| Compound | Symmetry | Case | Theory | Remark | Result | experiment |
|---|---|---|---|---|---|---|
| Y3GaAlSi4 | P3m1 | - | DFT (PBEsol) | - | net spin moment 0.00 μB per atom | - |
| C5H5NBrCl | P21/m | - | r2SCAN+D4 | - | net spin moment 0.00 μB per atom | - |
| wurtzite ZnTe | - | - | HSE06 hybrid DFT | - | calculated energy band gap 2.35 eV | ZnTe (P63mc): band gap = 2.3 eV (nanostructure, micro-photoluminescence of single nanowires at room temperature) |
| CsFe(OH)F3 | Pnma | - | r2SCAN meta-GGA | - | highest magnetic moment on any atom 3.91 μB; net magnetization 0.00 T; energetic preference for ferromagnetism over the lowest-lying alternative ordering -142 meV per magnetic atom | - |
| CsCuCd2Se3 | P42/mmc | - | r2SCAN+rVV10 | - | calculated energy band gap 0.21 eV | - |
| Si: silicon with 2 Si added, in charge state +2, structure 534862 | - | - | r2SCAN meta-GGA | - | energy relative to the starting structure -0.88 eV | - |
| MgCdZn2O4 | Pmm2 | -2% equibiaxial strain in (100) | DFT-LDA | doubtful | ε(0) 9.1 | - |
| LiLuS2 | C2 | - | r2SCAN meta-GGA | - | shear elastic modulus 43 GPa; modulus of elasticity 103 GPa | - |